According to HSE06+SOC, hole transport in monoclinic TaInSrO<sub>5</sub> (space group C2/c) has a S (600 K, doping 1e+18 cm⁻³) of 758 μV K⁻¹, a S (600 K, doping 1e+19 cm⁻³) of 560 μV K⁻¹, a S (600 K, doping 1e+20 cm⁻³) of 362 μV K⁻¹ and a S (600 K, doping 1e+21 cm⁻³) of 167 μV K⁻¹.

According to r²SCAN+rVV10, triclinic In<sub>2</sub>ZnSeS<sub>3</sub> (space group P1) has an elastic tensor component C<sub>11</sub> of 55.2 GPa, an elastic tensor component C<sub>12</sub> of 36.1 GPa, an elastic tensor component C<sub>13</sub> of 31.9 GPa, an elastic tensor component C<sub>22</sub> of 56.2 GPa, an elastic tensor component C<sub>23</sub> of 32.0 GPa and an elastic tensor component C<sub>33</sub> of 58.9 GPa.

According to r²SCAN+rVV10, rhombohedral bismuth telluride (T/K = 300) has a κ<sub>L</sub> of 1.7 W/mK, a lattice contribution to thermal conductivity in the isotopically pure limit of 1.7 W/mK, a lattice thermal conductivity at a grain size of 100 nm of 1.2 W/mK, a phononic thermal diffusivity of 1.5 mm²/s, a volumetric specific heat at constant volume of 1.16 MJ/(m³ K) and a C<sub>v</sub>-weighted anharmonic phonon linewidth as % of frequency of 2.1. When it is measured, the thermal conductivity is 1.7 W/(m K) (300 K).

According to HSE06, CrAsSiO (space group Pmma) has a magnetization M of 0.83 Bohr magnetons per atom.

At the r2SCAN level, orthorhombic InCu<sub>6</sub>Ge (space group Pmm2) shows a calculated bandgap energy of 0.00 eV.

According to r2SCAN, hexagonal SnPt<sub>2</sub>Ce (space group P6<sub>3</sub>/mmc) has a nearest-neighbour Pt–Sn distance of 2.77 Å and a nearest-neighbour Ce–Pt distance of 3.06 Å.

At the r2SCAN level, monoclinic Hf<sub>18</sub>MgLi<sub>5</sub>N<sub>24</sub> (space group Cm) shows an E<sub>form</sub> of -1.82 eV/atom.

At the r²SCAN+rVV10 level, a film of Li(111) (Im-3m) on Pa(110) (I4/mmm) shows an interfacial work of separation of 1.46 J/m², a shortest interatomic distance across the interface of 3.11 Å and a work function of Li minus that of Pa of -0.747 eV.